tetragonal CuMnZn4 (P4/mmm) was studied in r²SCAN, where its energy above the ground-state hull equals 39 meV/atom, its cohesive energy per atom equals 2.24 eV/atom, its D(EF) equals 0.31 per eV per atom, its bare Sommerfeld coefficient equals 4.38 mJ/(mol K²) and its crystallographic density Dx equals 7.75 g cm⁻³.
trigonal potassium sulfite (K2SO3) (P-3m1) was studied in r²SCAN, where its heat capacity at 50 K and constant volume equals 45.0 J/(mol K), its heat capacity at 100 K and constant volume equals 78.6 J/(mol K), its heat capacity at 200 K and constant volume equals 103.2 J/(mol K), its heat capacity at 298 K and constant volume equals 117.0 J/(mol K), its heat capacity at 600 K and constant volume equals 137.4 J/(mol K) and its heat capacity at 1000 K and constant volume equals 144.6 J/(mol K).
NiPt (Pmmn) was studied in r²SCAN, where its energy above the ground-state hull equals 60 meV/atom, its cohesive energy per atom equals 5.24 eV/atom, its D(EF) equals 1.11 per eV per atom, its bare Sommerfeld coefficient equals 5.22 mJ/(mol K²), its crystallographic density Dx equals 15.95 g cm⁻³ and its formation energy per atom including spin-orbit coupling equals -0.065 eV/atom. When NiPt (P4/mmm) is measured, the formation enthalpy is -19 kJ/mol, or -0.096 eV/atom (298 K, calorimetry). When Pt0.5Ni0.5 (alloy, disordered fcc, Fm-3m) is measured, the Sommerfeld coefficient is 12.81 mJ/(mol K²) (polycrystal, disordered, low-temperature specific heat).
Within r²SCAN, rhombohedral AlCuSc4Zn2 (R-3m) is found to have an energy above the ground-state hull of 9 meV/atom, a cohesive energy per atom of 3.71 eV/atom, a D(EF) of 0.60 per eV per atom, a bare Sommerfeld coefficient of 11.36 mJ/(mol K²) and a crystallographic density Dx of 4.55 g cm⁻³.
Within PBEsol+DMFT, the (110) surface of HfTa2Mn3 (P4/mmm) (6.5 Å film) is found to have a Sommerfeld parameter γ of 52.740 mJ/(mol K²).
Within r²SCAN, orthorhombic CuPd5Sc6 (Immm) is found to have an energy above the ground-state hull of 1 meV/atom, a cohesive energy per atom of 4.85 eV/atom, a D(EF) of 0.66 per eV per atom, a bare Sommerfeld coefficient of 18.7 mJ/(mol K²) and a crystallographic density Dx of 6.75 g cm⁻³.
Within r²SCAN, tetragonal CaCu2P2 (P4/nmm) is found to have an energy above the ground-state hull of 44 meV/atom, a cohesive energy per atom of 3.96 eV/atom, a D(EF) of 0.31 per eV per atom, a bare Sommerfeld coefficient of 3.65 mJ/(mol K²) and a crystallographic density Dx of 4.84 g cm⁻³.
Within r2SCAN+U, rhombohedral CoZrF6 (R-3) is found to have an entropy of lattice vibrations at 50 K of 18.4 J/(mol K), an entropy of lattice vibrations at 100 K of 63.2 J/(mol K), an entropy of lattice vibrations at 200 K of 145.6 J/(mol K), an entropy of lattice vibrations at 298 K of 208.8 J/(mol K), an entropy of lattice vibrations at 600 K of 336.0 J/(mol K) and an entropy of lattice vibrations at 1000 K of 435.2 J/(mol K).
orthorhombic Mg4Pd2Rh (Cmmm) was studied in r²SCAN, where its energy above the ground-state hull equals 72 meV/atom, its cohesive energy per atom equals 3.45 eV/atom, its D(EF) equals 0.34 per eV per atom, its bare Sommerfeld coefficient equals 5.67 mJ/(mol K²) and its crystallographic density Dx equals 5.63 g cm⁻³.
Within PBEsol+DMFT, trigonal HfSe2Te2Ti (P3m1) (remark: doubtful: differences from other cells or methods may come from unequal k-meshes, smearings or other settings) is found to have a Sommerfeld parameter γ of 4.668 mJ/(mol K²).
Within PBEsol+DMFT, tetragonal Co11NiRu2Zn2 (I4/mmm) is found to have a Sommerfeld parameter γ of 136.10 mJ/(mol K²).
CaF2-type iron disilicide (FeSi2) was studied in PBEsol+DMFT, where its Sommerfeld parameter γ equals 9.162 mJ/(mol K²).